Calculated properties

- triclinic Al12Fe7(101) (P-1, triclinic): DFT-r2SCAN E_surf 1.8 J m-2
- ferroelectric NNaO2: PBEsol, at 300 K with vibrations, on the crystal relaxed again in that V/N 14 A^3/atom [measured: volume = 13.00 Å³/atom (30 K, diffraction)]
- tetragonal AuIn3Mg4 (P4/mmm, tetragonal): DFT-r2SCAN shear modulus G 12.8 GPa, Young's modulus 35.4 GPa, Poisson ratio 0.39, density 6.17 g/cc, bulk modulus 52.4 GPa, A_U 3.2
- rhombohedral NaPrSe2 (R-3m, rhombohedral): r2SCAN+rVV10 (remark: 4f levels left out) calculated minimum direct energy gap 2.75 eV
- WMo3Fe8 (P3m1): DFT-r2SCAN mean Bader atomic volume of tungsten 16.8 Å³, mean Bader atomic volume of molybdenum 15.5 Å³, mean Bader atomic volume of iron 11.6 Å³
- ZnGaON (Pca21), at 300 K: DFT-r2SCAN median free path ℓ of the phonons that carry heat 310 nm, median velocity of the phonons responsible for heat conduction 3.2 km s⁻¹, median heat-carrier lifetime 74 ps
- tetragonal FeO4Ta (P-421m, tetragonal): DFT-HSE06 calculated minimum direct energy gap 3.63 eV
- trigonal F6NaTlW (P-31c, trigonal): DFT-HSE06 calculated energy gap 2.0 eV